Computed values

Crystal & Symmetry & Case & Functional & Volume per atom [Å3/atom] & observed \\
\hline
Sc$_3$RhGaAl$_2$SnGe & #44 & - & PET-MAD-S 1.6 (machine-learned potential) & 18.4 & - \\
Sr$_2$Sc$_2$(B$_2$O$_5$)(BO$_3$)$_2$ & #2 & - & r2SCAN & 11.6 & volume = 11.60 Å³/atom (diffraction) \\
hexagonal PdTe & - & (0001) biaxial strain, ε = +1% & LDA & 20.6 & unstrained PdTe (P63/mmc): volume = 21.17 Å³/atom (diffraction) \\
NiTeF$_2$ & #13 & - & r2SCAN+rVV10 & 17.6 & - \\